Q: What does DFT-r2SCAN give for the 119Sn Mössbauer effect in monoclinic Ba2 Ga1 Ir2 Sn3 (Cm)?
A: The average isomer shift relative to CaSnO<sub>3</sub> or SnO<sub>2</sub> is 1.87 mm/s.

Task: estimate the DFT-r2SCAN result for cubic C18 Ru12 Th11 (I-43m).
Answer: real dielectric function ε<sub>1</sub>(633 nm) 4.0 and optical dielectric constant (imaginary part, 633 nm) 20

Task: estimate the r2SCAN+rVV10 result for 1T-zirconium(IV) selenide (P-3m1).
Answer: electric field gradient V<sub>zz</sub> at Zr -2.21 ×10²¹ V/m², Zr quadrupolar asymmetry parameter η<sub>Q</sub> 0.00, unsigned quadrupole coupling constant (QCC) of Zr 9.40 MHz, highest Zr NQR frequency 2.82 MHz, electric field gradient V<sub>zz</sub> at Se 0.091 ×10²¹ V/m² and Se quadrupolar asymmetry parameter η<sub>Q</sub> 0.00

Task: estimate the r2SCAN+rVV10 result for the (100) surface plane of orthorhombic Ba2 S4 Ti1 (Pnma) (Ba termination above 2 S, S, Ti and BaS, from the bulk band edges).
Answer: valence band maximum below the vacuum level 5.45 eV

Task: estimate the r2SCAN+rVV10 result for Pa-3 RuTe2(100) on P42/mnm TiO2(100), fit 2.
Answer: interface separation energy 0.497 J/m2, minimum distance across the interface d<sub>min</sub> 2.45 Å and interfacial dipole energy -0.615 eV

Experimentally, C11H12FIN4O3 (P1) at ambient pressure has a volume of 10.30 Å³/atom (293 K, diffraction).
Q: What does r2SCAN+D3(BJ) give for triclinic C<sub>11</sub>H<sub>12</sub>FIN<sub>4</sub>O<sub>3</sub> (P1) (P = 1 GPa)?
A: The volume is 9.3 Å³/atom.

Q: What does r2SCAN+U+rVV10 give for TlMn3Br8 (R-3m)?
A: The abs(m<sub>spin</sub>) on Mn (SOC) is 4.57 μ_B and the net spin moment μ<sub>S</sub> from a spin-orbit calculation is 14.49 μB per formula unit.

Task: estimate the DFT-r2SCAN result for Mg5Zr3 (I4/mmm).
Answer: formation energy from the elements 0.09 eV/atom